First-principles data

MnFeGe in Pnma
functional: r2SCAN
largest atomic moment: 3.37 μB
magnetisation: 1.58 T
size of the spin polarisation at Fermi level: 9 %
lead of parallel spins over the best other order: 99.6 meV per magnetic atom

monoclinic FeCo$_{3}$B$_{4}$ in Pm
functional: r2SCAN
remark: the magnetic order is undecided
largest atomic moment: 1.68 μB
magnetisation: 0.20 T
size of the spin polarisation at Fermi level: 52 %
lead of parallel spins over the best other order: 0.0 meV per magnetic atom

tetragonal CoNi$_{4}$ in I4/mmm
functional: r2SCAN
largest atomic moment: 2.00 μB
magnetisation: 1.07 T
size of the spin polarisation at Fermi level: 73 %
lead of parallel spins over the best other order: 39 meV per magnetic atom
lab value: Ni0.8Co0.2 (alloy, fcc, Fm-3m): saturation magnetisation 0.91 T

tetragonal SrCoSb$_{2}$S$_{5}$ in I4/mcm
functional: r2SCAN
largest atomic moment: 2.25 μB
magnetisation: 0.00 T
lead of parallel spins over the best other order: -31 meV per magnetic atom

full-Heusler Ni$_{2}$MnSb
functional: PBEsol
remark: the magnetic order is undecided
largest atomic moment: 3.43 μB
magnetisation: 0.85 T
size of the spin polarisation at Fermi level: 8 %
lead of parallel spins over the best other order: 3 meV per magnetic atom
lab value: saturation moment per atom 0.925 μB (low-temperature magnetization)

orthorhombic NiCoO$_{2}$ in Pnnm
functional: r²SCAN+U
largest atomic moment: 2.57 μB
magnetisation: 0.00 T
lead of parallel spins over the best other order: -78.3 meV per magnetic atom

CoAl(B3O7)(OH) in Pna21
functional: r2SCAN
largest atomic moment: 2.83 μB
magnetisation: 0.00 T
lead of parallel spins over the best other order: -3 meV per magnetic atom

cubic Ti$_{3}$CrN in Pm$\bar{3}$m
functional: r2SCAN
largest atomic moment: 3.43 μB
magnetisation: 0.46 T
size of the spin polarisation at Fermi level: 27 %
lead of parallel spins over the best other order: 132 meV per magnetic atom